| Formula | Symmetry | Case | Functional | Atomic volume [Å^3/atom] | measured |
|---|---|---|---|---|---|
| Ra3VO5 | I4/mcm, No. 140 | - | r²SCAN+U | 18.9 | - |
| Nb3V3Ir2 | R32, No. 155 | - | rMS-RPBEl | 15.3 | - |
| Ga4AlP5 | R3m, No. 160 | - | PBEsol | 20.2 | - |
| Na4CuBr5 | R3m, No. 160 | - | PET-MAD-S 1.6 (machine-learned potential) | 31.5 | - |
| MoF5 | Pbcm | - | r²SCAN+U+rVV10 | 14.5 | MoF5 (C2/m): volume = 14.65 Å³/atom (diffraction) |
| Zr3Mn3Ge2Si | P-62m, No. 189 | - | r2SCAN | 16.8 | - |
| NiMoH6 | R-3m, No. 166 | - | SOGGA | 5.5 | - |
| cuprous dichromate (Cu2Cr2O7) | C2/c, No. 15 | - | r²SCAN+U | 12.6 | - |
| C4H6N2S2Ge | Pmmn, No. 59 | - | HSE06+D3 | 13.9 | - |
| Ag3I2F | Cmcm, No. 63 | - | r²SCAN+rVV10 | 25.6 | - |
| C4H6N6O3 | C2/c, No. 15 | at 3 GPa | rVV10 | 8.3 | C4H6N6O3 (C2/c) at ambient pressure: volume = 9.76 Å³/atom (100 K, diffraction) |
| ZrNiCuSi2 | I-4m2, No. 119 | +1.2% uniaxial strain along [100] | PBEsol | 13.7 | - |
| MnC12N4H8Se2Cl2 | P-1, No. 2 | - | r²SCAN+rVV10 | 12.1 | volume = 12.43 Å³/atom (100 K, diffraction) |
| CdPb | I4_1md, No. 109 | - | r2SCAN | 28.3 | - |
| TmNi2B2C | I4/mmm | - | BEEF-vdW | 10.8 | - |
| stannic sulfide (SnS2) | P2_1/c, No. 14 | - | r²SCAN+rVV10 | 27.3 | - |